Simulation summary

| formula | space group | case | measured | functional | result |
|---|---|---|---|---|---|
| BGO (Bi4Ge3O12) | - | germanium self-interstitial | - | r2SCAN with HSE06 band edges | zero phonon line (hole capture at charge 0) 2.62 eV; relaxation energy (hole capture at charge 0) 1.84 eV; emission width at 300 K (hole capture at charge 0) 0.75 eV |
| TaNbAsN | Pmm2 | - | - | PET-OMAD-S (machine-learned potential) | shear modulus (Hill average) 126.5 GPa; Young's modulus (Hill average) 321.4 GPa; Poisson's ratio (Hill average) 0.270; longitudinal speed of sound in a polycrystal 6.096 km/s; transverse speed of sound in a polycrystal 3.422 km/s; elastic Debye temperature 471.1 K |
| Sm4N2S3 | C2/m | one nitrogen and one sulfur atom with their lattice sites swapped, charge: 0 | - | DFT (r2SCAN) | energy to exchange two nearby atoms 1.71 eV |
| BaIn2O4 | P2_1/m | barium on the indium site, crystallographic site 2e, x/a = 0.35, y/b = 0.25, z/c = 0.87 | - | r2SCAN with HSE06 band edges | zero phonon line (electron capture at charge 0) 2.53 eV; relaxation energy (electron capture at charge 0) 0.74 eV; mean phonon energy (electron capture at charge 0) 44 meV; lower bound on the Huang Rhys factor (electron capture at charge 0) 16.7; classical barrier to nonradiative capture (electron capture at charge 0) 1.09 eV; emission peak if radiative (electron capture at charge 0) 1.79 eV |
| Ba2SrO3 | Fddd | - | - | DFT (r2SCAN) | energy above hull 19 meV/atom; cohesive energy 5.21 eV/atom; density 5.71 g/cm³ |
| distorted-rutile NbO2 | I4_1/a | - | volume = 11.71 Å³/atom (diffraction) | hybrid DFT (HSE06) | volume 11.6 Å³ per atom |
| BaSrCa2Te4 | P2/m | - | - | r2SCAN+rVV10 | field gradient Vzz (Ba) -1.30 ×10²¹ V/m²; field gradient's asymmetry (Ba) 0.56; quadrupole coupling size (Ba) 7.40 MHz; highest NQR line (Ba) 3.89 MHz; field gradient Vzz (Sr) -0.69 ×10²¹ V/m²; field gradient's asymmetry (Sr) 0.34 |
| LaP2 | Fm-3m | - | - | DFT (LDA) | calculated band gap 0.00 eV |
| 2H-SiGe | - | under 1 GPa | - | DFT (r2SCAN) | lowest optical phonon at the zone centre (negative if imaginary) 76.18 cm⁻¹ |
| La2PtCu4Ga3 | P-4m2 | - | - | DFT (r2SCAN) | field gradient Vzz (La) -2.83 ×10²¹ V/m²; quadrupole coupling size (La) 14.1 MHz; highest NQR line (La) 3.02 MHz |
| Rh2CoPtAl4 | R-3m | +1% biaxial strain in the (0001) plane | - | MACE-MPA-0 (machine-learned potential) | energy relative to the unstrained cell 2.928 meV/atom; mean in-plane stress, positive in tension 3.458 GPa |
| Hf4GeSn3 | P-43m | at the lattice parameters of Pb4GeSn3 | - | DFT-PBEsol | lowest optical phonon at the zone centre (negative if imaginary) 31.03 cm⁻¹ |
| RbTlNbBr6 | C2/c | - | - | r2SCAN+rVV10 shifted to the HSE06 gap | calculated onset above band gap 0.11 eV; onset of direct absorption at 10 per μm 1.51 eV; direct absorption at 589 nm 0.00 per μm; efficiency of an ideal solar cell 0.5 μm thick by direct absorption 14.8 % |
| RhSbAs | P2_1/c | - | - | r2SCAN+rVV10 | net moment 0.00 μB per atom |
| AgTeSe3 | C2/m | - | - | r2SCAN+rVV10 | elastic constant (C11) 33.0 GPa; elastic constant (C12) 23.2 GPa; elastic constant (C13) 7.8 GPa; elastic constant (C22) 78.1 GPa; elastic constant (C23) 23.5 GPa; elastic constant (C33) 43.3 GPa |
| TlBiSnBr6 | P4_2nm | 119Sn Mössbauer parameters | - | r2SCAN+rVV10 | isomer shift against CaSnO3 or SnO2 (Sn) 4.11 mm/s; quadrupole splitting (Sn) 0.19 mm/s; field gradient Vzz (Sn) -2.03 ×10²¹ V/m²; field gradient's asymmetry (Sn) 0.83 |